wurtzite CdTe (P63mc), +1.5% uniaxial strain along [1-100] | Stillinger-Weber (force field) | lowest optical phonon at the zone centre (negative if imaginary): 47.32 cm⁻¹
ordered Mg<sub>0.5</sub>Zn<sub>0.5</sub>O (P-4m2, no. 115), (100) plane strained biaxially by +0.8% | PW91 | volume: 12 Å³/atom
Ga2AlSb3 (I-4m2) | HSE06@PBE | computed band gap: 1.0 eV
IrCu (Pmmn, no. 59) | PET-OMAD-S (machine-learned potential) | lowest optical phonon at the zone centre (negative if imaginary): 102.4 cm⁻¹
Mo<sub>2</sub>IrB<sub>2</sub> (P4/mbm, no. 127) | r2SCAN | net moment: 0.0 μB/atom
Cs3VS4 (I-43m) | r2SCAN+rVV10 | volume: 35 Å³/atom; vs measured: Cs3VS4 (Pnma): volume 33.38 Å³/atom (153 K, diffraction)
NbMoO<sub>5</sub>(OH) (P2<sub>1</sub>, no. 4) | DD-r2SCANH with spin-orbit coupling | computed band gap: 4.4 eV
V<sub>2</sub>Ga<sub>5</sub> (P4/mbm, no. 127) | PBE | computed band gap: 0.0 eV; vs measured: band gap 0 eV (Mn2Hg5 type, a metal, no gap)
CsCl-type LiAg (Pm-3m) | LAK | volume: 18 Å³/atom; vs measured: volume 15.90 Å³/atom (diffraction)
RaAg (Pm-3m, no. 221) | r2SCAN | volume: 37 Å³/atom
BFO (P6<sub>3</sub>/mmc, no. 194) | r2SCAN+U | volume: 14 Å³/atom; vs measured: BiFeO3 (R3c): volume 12.47 Å³/atom (295 K, diffraction)
HfTaS₃Se (P3m1) | optB88-vdW | density of states within about 0.4 eV of the Fermi level: 0.322 states/eV per atom
tetragonal thallium indium diselenide | LDA | lowest optical phonon at the zone centre (negative if imaginary): 14.64 cm⁻¹
cuprous telluride (C2/m, no. 12) | r2SCAN | volume: 20 Å³/atom
scheelite-type sodium lanthanum tungstate (I-4, no. 82), gap: HSE06, wavelength: 589, thickness: 500 | r2SCAN with independent particles and HSE06's gap | electronic permittivity by independent particles: 3.90
wurtzite AlP (P63mc), (11-20) surface, 11.7 Å film | PBE0@PBE | computed band gap: 3.2 eV; vs measured: bulk AlP (phase not stated): band gap 2.45 eV (approximate)
Li<sub>2</sub>CuTaO<sub>4</sub> (P2/c, no. 13), element: O | r2SCAN | mean screening shift of O 1s: 1.55 eV
Sn2CO (R-3m) | LDA | density of states within about 0.2 eV of the Fermi level: 0.381 states/eV per atom | mean Fermi velocity: 6.180 10⁵ m/s
Ca3O2(OH)2 (P63mc) | r2SCAN+rVV10 | energy of formation: -2.6 eV/atom
vanadium ditelluride (R3m, no. 160), double counting: fixed, kelvin: 600 | PBEsol+DMFT at 600 K with a fixed double counting, paramagnetic | paramagnet's gap by DMFT: 0.0 eV | mass enhancement by DMFT: 1.9 | electronic heat capacity coefficient γ by DMFT, per formula unit: 21.2 mJ/(mol K²) | paramagnet's largest lasting local moment along one axis by DMFT: 0.8 μB | largest instantaneous local moment along one axis by DMFT: 2.02 μB
lead zinc tungstate (C2, no. 5) | r2SCAN | volume: 14 Å³/atom
TlFeO₂ (R3̄c) | r2SCAN+rVV10 | net moment: 0.0 μB/atom
Hf<sub>2</sub>TiN<sub>3</sub> (P-3m1, no. 164) | PET-OMAD-S (machine-learned potential) (remark: without LO-TO splitting) | top optical phonon: 559 cm-1
K<sub>3</sub>CrCl<sub>5</sub> (C2/c, no. 15) | r2SCAN+U+rVV10 | density: 2.45 g/cm³ | energy above competing phases: 38 meV/atom
thallous phosphate (Imm2, no. 44) | r2SCAN+rVV10 | computed least direct gap: 2.81 eV
cubic samaria | HSE06 | energy of formation: -3.6 eV/atom; vs measured: formation enthalpy -1827 kJ/mol, or -3.787 eV/atom (powder, 298.15 K, calorimetry)
GaAs with 20% GaP, doped with 10^17.23 cm⁻³ Be, grown at 650 °C with anion share 0.57 and 10^−1 bar of hydrogen, annealed at 550 °C | HSE (33% exact exchange) defect energies in mass action | log10 of the holes per cm³: 17.20 | log10 of the compensating charge per cm³: 12.04 | supersaturation: -0.813 eV
CaLa2As2I2 (R-3m) | PBE | computed least direct gap: 1.54 eV
Cs<sub>2</sub>CuBi (Cmcm, no. 63) | r2SCAN | density: 5.25 g/cm³ | energy above competing phases: 77 meV/atom | cohesive energy: 2.21 eV/atom
Ca3SnS4 (Pm-3m) | r2SCAN+rVV10 | density: 3.29 g/cm³ | energy above competing phases: 26 meV/atom | cohesive energy: 4.77 eV/atom
Ba<sub>4</sub>Cu<sub>3</sub>ZrO<sub>9</sub> (Pm-3n, no. 223) | r2SCAN | volume: 15 Å³/atom
Ga(OH)F<sub>2</sub> (Cc, no. 9) | r2SCAN | energy of formation: -2.2 eV/atom